DFT results

## LaH2Se2Cl (space group P21/m)
at 0 K, the Pockels tensor results
max. clamped EO coefficient rij: 0.00 pm/V
largest clamped electro-optic figure of merit n³r/ε with ε along the field: 0.00 pm/V
maximum clamped electro-optic figure of merit n³r: 0.0 pm/V

## rock salt calcium telluride, (001) plane strained biaxially by +1%
HSE06@PBE results
theoretical minimum direct band gap: 3.554 eV

## Be-doped BAs (10^19.67 cm⁻³) grown at 875 °C with an anion share of 0.6
VASP (PBEsol) results
remark: in holes, at the solubility limit
log10 of the doping limit per cubic centimeter: 19.82

## Pb2CdF6 (space group P-62m)
optB86b-vdW results
mass density: 8.32 g cm⁻³
energy above the lowest-energy combination of other phases: 16 meV per atom

## MgIr3Sn6 (space group I4/mmm)
DFT (r2SCAN) results
mass density: 10.54 g cm⁻³
energy above the lowest-energy combination of other phases: -29 meV per atom
cohesive energy Ec: 4.61 eV per atom
electronic DOS g(EF): 0.20 per eV per atom

## Li2(BF4)F (space group C2/m)
DFT (r2SCAN) results
cell volume per atom: 11.0 Å^3/atom

## aluminum oxychloride (space group Pca21)
hybrid DFT (HSE06) results
theoretical min. direct gap: 5.63 eV

## Ra2HgWO6 (space group Fm-3m)
DD-r2SCANH with spin-orbit coupling results
theoretical bandgap: 4.10 eV

## LiMnSb (space group P4/nmm)
r2SCAN+rVV10 results
E_form: -0.38 eV per atom

## ordered Ta0.5Nb0.5S0.5Se1.5 (space group P3m1), neutral S vacancy (VS), 24-atom supercell, elemental reference states
PET-OMat-S (machine-learned potential) results
remark: doubtful: it includes the strain energy of another functional's geometry
formation energy: 2.75 eV

## ordered Sn0.1Ge0.7Si0.2 (space group R3m), (0001) plane strained biaxially by -1%
DFT (PBE) results
unit cell dimension a: 4.049 Å
cell parameter along the c axis: 50.48 Å
mass density: 4.750 g cm⁻³
mean nearest-neighbour (NN) spacing: 2.477 Å
min. Si–1NN distance: 2.433 Å
first-shell Si bond distance (max.): 2.626 Å

## Ca3NSb (space group Pm-3m)
DFT (PBEsol) results
cell volume per atom: 22.2 Å^3/atom
observed: volume 22.87 Å³/atom (diffraction)

## Mn3BeAlSi4 (space group Fdd2)
DFT (PBE) results
mass density: 5.12 g cm⁻³
energy above the lowest-energy combination of other phases: 6 meV per atom
cohesive energy Ec: 4.49 eV per atom

## KIr(SO4)2 (space group C2/m)
r2SCAN, of the electrons alone, at long wavelengths results
index of refraction (n): 1.721
birefringence δ: 0.169

## YBiTe3 (space group P21/m)
r2SCAN+rVV10 results
cell volume per atom: 35.2 Å^3/atom

## CaAl2Ga2 (space group P-3m1)
AM05 results
E_form: -0.15 eV per atom

## Li7N2Cl (space group R3m)
hybrid DFT (HSE06) results
theoretical bandgap: 2.68 eV

## Tl2Ag3InTe4 (space group Pmn21)
r2SCAN+rVV10 results
compression modulus: 35 GPa

## (110) Na4H3F surface (space group P4/mmm), 12.0-Å-thick slab
DFT (LDA) results
E_vac − E_VBM: 4.61 eV

## rhombohedral LaOF (space group R-3m)
vdW-DF3-opt2 results
E_form: -4.04 eV per atom
observed: formation enthalpy -1211 kJ/mol, or -4.184 eV/atom (powder, 298 K, oxide melt drop solution calorimetry)

## ThSnF6 (space group P3), compare: mixture
RPBE against the same mixture results
RPBE energy relative to the mixture of competing phases: 60 meV per atom

## Mn5AuSn2 (space group P4/mmm)
DFT (r2SCAN) results
E_form: -0.10 eV per atom

## Cd4Te3Se (space group P-43m), +1.5% biaxial strain in the (111) plane
PBE+D3(BJ) results
theoretical bandgap: 0.47 eV

## Os2Pt (space group P-3m1)
DFT (r2SCAN) results
magnetic moment: 0.00 Bohr magnetons per atom

## Ge3O4F4 (space group P2/m)
DFT (r2SCAN) results
E_form: -2.11 eV per atom

## Mn(OH)3 (space group P63)
r2SCAN+rVV10, harmonic results
min. optical phonon freq. at Γ (DFT-r2SCAN, neg. if imag.): -123 cm^-1
maximum Γ-point phonon frequency ω_max (r²SCAN, no non-analytic term correction): 3504 cm^-1
lowest cell-doubling phonon frequency (r2SCAN, negative if imaginary): -75 cm^-1
largest-magnitude imaginary frequency in the r2SCAN phonon spectrum (shown as negative, 0 if none): -123 cm^-1
maximum phonon frequency (r2SCAN): 3509 cm^-1

## tetragonal SrC2 (space group I4/mmm)
DFT (r2SCAN) results
mass density: 3.24 g cm⁻³
cohesive energy Ec: 5.81 eV per atom
observed: density 3.19 g/cm³ (pycnometry)

## LiScS2 (space group R-3m)
PBEsol on HSE06 bands + SOC results
spherically averaged electron mobility μn (300 K): 70.25 cm²/Vs
electron mobility perpendicular to the c axis at 300 K: 76.32 cm²/Vs
c-axis electron mobility at 300 K: 58.12 cm²/Vs
μh (300 K, directional average): 35.20 cm²/Vs
in-plane (ab) hole mobility at 300 K: 44.17 cm²/Vs
c-axis μp at 300 K: 17.27 cm²/Vs

## TaMoIrCo5 (space group Amm2), (001) plane strained biaxially by +1%
SevenNet-0 (machine-learned potential) results
total energy per atom referenced to zero strain: 2.192 meV per atom
average in-plane stress (tensile positive): 2.825 GPa

## LaRu4Be4 (space group P42/n)
DFT (r2SCAN) results
cell volume per atom: 14.0 Å^3/atom

## Ca2Ge (space group Fm-3m)
DFT (PBE) results
compression modulus: 35 GPa

## TlInS (space group P31m)
vdW-DF3-opt2 results
mass density: 7.06 g cm⁻³
energy above the lowest-energy combination of other phases: 28 meV per atom
electronic DOS g(EF): 0.05 per eV per atom